First-principles data

Calculations on Nb2BAs (space group P6_3/mmc) with PET-OMAD-S (machine-learned potential) yield an elastic tensor component C44 of 166.6 GPa, a Hill-averaged Poisson ratio of 0.242, a v_L (polycrystal) of 6.548 km/s, a polycrystalline shear wave velocity of 3.818 km/s and a Debye temperature from elastic constants of 515.8 K. Calculations on cubic titanium carbide (at 6 GPa) with GGA-PBEsol yield a cell volume per atom of 9.7 Å3/atom. In the lab, TiC (Fm-3m) at ambient pressure shows a volume of 10.13 Å³/atom (diffraction). Calculations on CaCd2 (space group Imma) with r²SCAN yield a ρ_calc of 5.64 g/cm3, an E_compound − E_competing phases of -41 meV atom⁻¹, an energy of cohesion of 1.78 eV atom⁻¹ and a total density of states (TDOS) at E_F of 0.58 per eV per atom. With MACE-MPA-0 (machine-learned potential), we obtain for Ge2N2O (space group C2/m) a G_H of 99.86 GPa, a Hill-averaged Young's modulus of 250.1 GPa and a relative total energy (Cmc21 phase taken as zero) of 131.3 meV atom⁻¹. Calculations on RbSeO2F (space group Cm) with GW (G₀W₀@r2SCAN) yield a calculated bandgap of 5.61 eV. With GGA-PBE, we obtain for a neutral In antisite on the Li site (In_Li) in Li2LuIn (space group Fm-3m) (periodic cell with 32 atoms) a DOS within ~0.4 eV of E_F of 0.276 states/eV per atom. With r2SCAN+rVV10, we obtain for NaNi2AlO6 (space group C2/m) a bulk elastic modulus of 89 GPa. With an optimally tuned hybrid with spin-orbit coupling, we obtain for KCuHfS3 (space group Cmcm) a calculated bandgap of 1.85 eV. Measurements on it find a band gap of 1.7 eV (powder, diffuse reflectance). With r²SCAN, we obtain for NbFe (space group Pm-3m) (NSP calculation) a formation energy per atom of 0.29 eV atom⁻¹. Calculations on manganese(III) oxide (space group Ibca) with r2SCAN+U yield a largest local moment of 3.46 Bohr magnetons, a μ_0M of 1.76 T, an absolute spin polarisation at the Fermi level of 100 % and an energy advantage of parallel spin alignment over the best alternative arrangement of 16 meV per magnetic atom. Experimentally, Mn2O3 (Pbca) has an ordered moment of 3.5 μB (for Mn, 2 K, neutron powder diffraction). Calculations on silver selenide (space group Pnma) with r2SCAN+rVV10 yield a bulk elastic modulus of 74 GPa. With PBE+U, we obtain for manganese chromate (space group Cmcm) a cell volume per atom of 13.6 Å3/atom. When MnCrO4 (Cmcm) is measured, the volume is 12.84 Å³/atom (298 K, diffraction). With r²SCAN, we obtain for Pb2GaTaO6 (space group Fm-3m) a cell volume per atom of 12.5 Å3/atom. Calculations on Cu9O8 (space group P2/m) with r²SCAN (remark: the magnetic order is undecided) yield a net spin moment of 0.00 μ_B/atom. Calculations on CsCl-type HfRu with r²SCAN yield a formation energy per atom of -0.87 eV atom⁻¹. In experiments on HfRu (Pm-3m), the formation enthalpy is -183.6 kJ/mol, or -0.9514 eV/atom (calorimetry). With r2SCAN+rVV10 with independent particles and HSE06's gap, we obtain for TaNbTe2I2 (space group Cm) (gap: HSE06, wavelength: 1064, thickness: 500) a variation of the optical absorption onset with polarisation of 0.00 eV and an ε_∞ (IPA) of 12.29. Calculations on Na4VO4F (space group P21) with r²SCAN yield a ρ_calc of 2.53 g/cm3, an E_compound − E_competing phases of 22 meV atom⁻¹ and an energy of cohesion of 4.56 eV atom⁻¹. With r²SCAN, we obtain for KNbMoO6 (space group Cm) a formation energy per atom of -2.45 eV atom⁻¹. Calculations on TaV2SbO10 (space group P2_1/c) (start: r²SCAN) with GW (G₀W₀@r2SCAN) yield a calculated bandgap of 4.60 eV. Calculations on BaSrAuCl2F3 (space group Cmme) with r²SCAN yield a ρ_calc of 5.23 g/cm3, an E_compound − E_competing phases of 33 meV atom⁻¹ and an energy of cohesion of 4.56 eV atom⁻¹. Calculations on MoPt2 (space group Immm) with r²SCAN yield a DOS within ~0.2 eV of E_F of 0.594 states/eV per atom and an average Fermi velocity of 5.527 10⁵ m/s. Calculations on NaSrRuTcO6 (space group P2_1) with r²SCAN yield a ρ_calc of 5.80 g/cm3, an E_compound − E_competing phases of 9 meV atom⁻¹ and an energy of cohesion of 5.17 eV atom⁻¹. Calculations on NH4GaF4 (space group I-4c2) with r²SCAN yield a net spin moment of 0.00 μ_B/atom. Calculations on MgV3O4 (space group R3m) with r2SCAN+U yield a largest local moment of 2.16 Bohr magnetons, a μ_0M of 0.00 T and an energy advantage of parallel spin alignment over the best alternative arrangement of -426.4 meV per magnetic atom. Calculations on c-boron arsenide ((001)-plane biaxial strain: -1.5%) with PBE+D4 yield a cell volume per atom of 13.2 Å3/atom. Experiment gives unstrained BAs (F-43m) a volume of 13.63 Å³/atom (diffraction). Calculations on K2GaNbS4 (space group I-42m) with r2SCAN+rVV10 yield a ρ_calc of 2.97 g/cm3, an E_compound − E_competing phases of 207 meV atom⁻¹ and an energy of cohesion of 4.14 eV atom⁻¹. With HSE06+D3, we obtain for Lu2SiBr2 (space group P-3m1) a cell volume per atom of 26.3 Å3/atom. With GFN1-xTB (tight binding), we obtain for wurtzite germanium carbide (initial structure: wurtzite) a calculated minimum direct energy gap of 2.983 eV. Calculations on Re3Tc (space group Pm-3m) with r²SCAN yield a ρ_calc of 18.62 g/cm3, an E_compound − E_competing phases of 60 meV atom⁻¹, an energy of cohesion of 7.16 eV atom⁻¹ and a total density of states (TDOS) at E_F of 0.86 per eV per atom. With r2SCAN+rVV10, we obtain for LiBaBi (space group P4/nmm) a cell volume per atom of 32.2 Å3/atom. Calculations on Th4Ni3Ir (space group P2_1/m) (NSP calculation) with r²SCAN yield a formation energy per atom of -0.56 eV atom⁻¹. Calculations on Tl2TeO6 (space group P321) with r2SCAN+rVV10 yield a calculated smallest valence-to-conduction band separation at the same k-point of 0.18 eV.